Formula; Symmetry; Case; lab value; Method; Remark; Result
ZrNb7; R-3m, no. 166; -; -; r²SCAN; -; "interband contribution to ε2 at 0.5 eV 69; interband contribution to ε2 at 0.75 eV 21; interband contribution to ε2 at 1 eV 17; interband contribution to ε2 at 1.25 eV 17; interband contribution to ε2 at 1.5 eV 16; interband contribution to ε2 at 2 eV 14"
Sm2GaSbO7; Imma, no. 74; -; -; r2SCAN shifted to the HSE06 gap; 4f levels left out; "optical absorption edge at 1 μm⁻¹ (direct transitions only) 4.47 eV; computed offset of the absorption onset above the band gap 0.30 eV; optical absorption edge at 10 μm⁻¹ (direct transitions only) 5.46 eV; direct contribution to the absorption coefficient at 589 nm 0.00 per μm; ideal solar conversion efficiency of a 0.5 micron thick PV cell without phonon-assisted absorption 0.0 %"
Cu2InGaSe4; I-4; (102) surface, ending in half a plane of Se over Se; -; r²SCAN; -; E_vac − EF 5.06 eV
AuZr4S8; F-43m; -; -; r²SCAN; -; "interband contribution to ε2 at 3 eV 8.1; interband contribution to ε2 at 5 eV 6.9"
GdAl2; Fd-3m; -; saturation moment per atom 2.37 μB (printed per Gd atom); GGA-PBEsol; -; total magnetic moment per atom 2.46 Bohr magnetons per atom
rock-salt ScP; Fm-3m; -; volume 18.74 Å³/atom (diffraction); r²SCAN; -; volume per atom 18.9 Å^3/atom
Ti10PbSi; C2/m, no. 12; -; -; r²SCAN; -; E_f -0.16 eV per atom
NaLiNb2Se4; P-3m1; -; -; r²SCAN; -; "u_rms,∥c(Na, 298 K) 0.108 Å; rms vibrational amplitude of sodium in a direction perpendicular to c at 298 K 0.120 Å; u_rms,∥c(Li, 298 K) 0.133 Å; rms vibrational amplitude of lithium in a direction perpendicular to c at 298 K 0.143 Å; u_rms,∥c(Nb, 298 K) 0.065 Å; rms vibrational amplitude of niobium in a direction perpendicular to c at 298 K 0.070 Å"
NaCa2SbCl8; P2/m; -; -; r2SCAN+rVV10; -; volume per atom 27.1 Å^3/atom
PbNb(PO4)2; C2/m; -; -; r2SCAN shifted to the HSE06 gap; -; "RI at 589 nm (vibration direction 8° from b) 1.87; refractive index at 589 nm for light polarized at 32° to a 1.88; refractive index (589 nm, 35° from c) 1.94"
Hf2PtS2Se4; P3m1, no. 156; -; -; GAM; doubtful: it includes the strain energy of another functional's geometry; E_f -0.63 eV per atom
Hf0.256W0.744S2; R3m, no. 160; randomly substituted solid solution; -; r2SCAN+rVV10; The semilocal gap was 0.11 eV narrower at other k-points than at the end members' valleys, so the gap is too wide by about that; "⟨dNN(W–S)⟩ 2.42 Å; ⟨dNN(Hf–S)⟩ 2.52 Å"
Sn3As2Te2S4; R-3m, no. 166; -; -; HSE06 + SOC; -; "intrinsic Seebeck coefficient at room temperature with DOS scattering -270 uV/K; intrinsic Seebeck coefficient at 600 K with DOS scattering -132 uV/K; intrinsic Seebeck coefficient at 900 K with DOS scattering -86 uV/K"
fcc Ag(110) grown on monoclinic Sc2Si2O7(010); -; -; -; r2SCAN+rVV10; -; "shortest interatomic distance across the interface 2.34 Å; interfacial dipole 0.82 eV"
Cs3In3(PO4)4; C2/c, no. 15; -; -; r²SCAN; -; "electron density-of-states effective mass 0.51 m₀; NC (300 K) 9.1e+18 cm^-3; spacing of the two lowest CBs 1.23 eV; m*_DOS,h 19 m₀; hole effective density of states (Nv) at room temperature 2.1e+21 cm^-3; energy spacing of the two uppermost valence bands 0.00 eV"
zircon-type ScVO4; I41/amd, no. 141; Mo_{V} defect; -; HSE; further charges may be stable; "ZPL for capture of a valence-band hole (initial charge state 0) 3.90 eV; structural relaxation energy after a defect of charge 0 captures a hole 1.21 eV; mean phonon energy ħω for hole capture at q = 0 83 meV; S (Huang–Rhys, lower bound) for h⁺ capture at q = 0 14.6; classical hole capture barrier from the configuration coordinate diagram (initial charge 0) 1.50 eV; free-to-bound emission peak (radiative hole capture, initial q = 0) 2.69 eV"